PBEsol+SOC predicts that TiGeO4 (space group I41/a) has a volume of 9 Å³ per atom.
r²SCAN+rVV10 gives Tl5AuCl8 (space group I-4, #82) a volume of 29 Å³ per atom.
r2SCAN meta-GGA predicts that IrPt2 (space group P-3m1) has a volume of 15 Å³ per atom.
r²SCAN+rVV10 gives C9H16O3 (space group P21, #4) a volume of 8 Å³ per atom.
r²SCAN+rVV10 gives MgBeF4 (space group P3121) a volume of 12 Å³ per atom.
r2SCAN meta-GGA predicts that Mo2Be3B2 (space group C2/m, #12) has a volume of 9 Å³ per atom.
r2SCAN meta-GGA gives CsGd2Ru8Si4As4 (space group P4/mmm, #123) a volume of 22 Å³ per atom.
HSE06 hybrid DFT gives SrVAsO6 (space group P312, #149) a volume of 13 Å³ per atom.
HSE12s gives HfPt5 (space group Cmmm, #65) a volume of 16 Å³ per atom.
r2SCAN meta-GGA gives YFeCo (space group Imma, #74) a volume of 16 Å³ per atom.
MS-B86bl gives GaAl2P3 (space group I-4m2) (-1% biaxial strain in the (001) plane) a volume of 21 Å³ per atom.
DFT-LDA predicts that L12 TiZn3 (space group Pm-3m) has a volume of 14 Å³ per atom. In experiments on TiZn3 (Pm-3m), the volume is 15.20 Å³/atom (diffraction).
r2SCAN meta-GGA gives Ba7In3O2 (space group Cmmm, #65) a volume of 34 Å³ per atom.
r2SCAN meta-GGA predicts that Hf5VSb2 (space group I4/mcm) has a volume of 21 Å³ per atom.
r2SCAN meta-GGA gives ErNbN2 (space group P63/mmc, #194) a volume of 12 Å³ per atom.
r2SCAN meta-GGA predicts that Rb2B2P2O9 (space group P-1, #2) has a volume of 13 Å³ per atom.
r2SCAN meta-GGA predicts that Ti4In3 (space group P63/m) has a volume of 19 Å³ per atom.
PET-OMat-S (machine-learned potential) gives Na2CdO2 (space group I4/mmm) a volume of 16 Å³ per atom.
r²SCAN+U+rVV10 gives MnWO4 (space group P2/c) a volume of 11 Å³ per atom. In experiments on it, the volume is 11.58 Å³/atom (diffraction).
r²SCAN+U gives Ba2CaCuCr2F14 (space group C2/c, #15) a volume of 13 Å³ per atom. Experiment gives it a volume of 13.40 Å³/atom (diffraction).
DFT (PBEsol) predicts that CsTlCu2Cl4 (space group I222, #23) has a volume of 30 Å³ per atom.
r2SCAN meta-GGA predicts that SrIrIn3 (space group Imma, #74) has a volume of 27 Å³ per atom.
HSEsol predicts that ordered Cd0.5Zn0.5P2 (space group P41, #76) has a volume of 21 Å³ per atom.
HSE06+D3(BJ) predicts that β-C2H2O4 (P = 2 GPa) has a volume of 9 Å³ per atom. When C2H2O4 (P21/c) at ambient pressure is measured, the volume is 9.57 Å³/atom (156 K, diffraction).
r2SCAN meta-GGA gives Sc2ZrGe3 (space group Cmcm, #63) a volume of 19 Å³ per atom.
DFT (PBEsol) predicts that MnNi7 (space group Fm-3m, #225) (P = 8 GPa) has a volume of 10 Å³ per atom.
DFT (PBEsol) predicts that BaHfSe3 (space group R-3c, #167) has a volume of 27 Å³ per atom.
WC gives RbLiGeF6 (space group P312, #149) (+3% equibiaxial strain in (11-20)) a volume of 16 Å³ per atom.
SevenNet-0 (machine-learned potential) gives ordered Mg0.25Zn0.75Se0.5Te0.5 (space group P3m1, #156) (-1.2% equibiaxial strain in (0001)) a volume of 27 Å³ per atom.
HSE06 hybrid DFT predicts that LaTa3O9 (space group P21/m, #11) has a volume of 15 Å³ per atom. In the lab, LaTa3O9 (Pnma) shows a volume of 12.11 Å³/atom (diffraction).
r2SCAN meta-GGA gives MgMoO4 (space group P21/c) a volume of 27 Å³ per atom. In experiments on MgMoO4 (C2/m), the volume is 13.23 Å³/atom (293 K, diffraction).
r²SCAN+U predicts that Rb2MoCl2F4 (space group C2/m) has a volume of 22 Å³ per atom.